First-principles data

Q: What does Boltzmann equation in r2SCAN give for CsScBr4 (cesium scandium bromide) (P21/c, no. 14) (temperature: 300)?
A: The r²SCAN-calculated mean κph at 300 K is 0.28 W m-1 K-1, the lowest principal lattice thermal conductivity at 300 K from the phonon Boltzmann equation with r2SCAN force constants is 0.14 W m-1 K-1, the ratio of maximum to minimum directional lattice thermal conductivity at 300 K from the Boltzmann transport equation with the r2SCAN functional is 3.06, the r2SCAN BTE mode-averaged phonon linewidth normalized by frequency at 300 K is 7.22 % and the ratio of coherence conductivity κc to total lattice thermal conductivity κL at 300 K (BTE with the r2SCAN functional) is 45.50 %.

Q: What does MACE-MPA-0+D3(BJ) (machine-learned potential) give for Pb3O4 (Pbam) (+1% biaxial strain in the (001) plane)?
A: The mean atomic volume is 17.4 A^3/atom.
As measured, unstrained Pb3O4 (P42/mbc) has a volume of 18.20 Å³/atom (293 K, diffraction).